- monoclinic Ba8MgZn2 (C2/m): r2SCAN meta-GGA quadrupole coupling size (Zn) 14.8 MHz, highest NQR line (Zn) 4.35 MHz
- fcc Co(100) deposited on NaCl-type NdSb(100): r²SCAN+rVV10 work of separation 1.94 J/m², shortest distance across 2.54 Å, contact potential 0.44 eV
- monoclinic Cu2ZnSiTe3S (Cm): r2SCAN meta-GGA elastic constant (C46) -1.2 GPa
- NiBi (Cmcm): HSE06 hybrid DFT (remark: doubtful: it includes the strain energy of another functional's geometry) formation energy 0.03 eV/atom; vs expt.: NiBi (P63/mmc): formation enthalpy -7.41 kJ/mol (at 298 K, by solution calorimetry)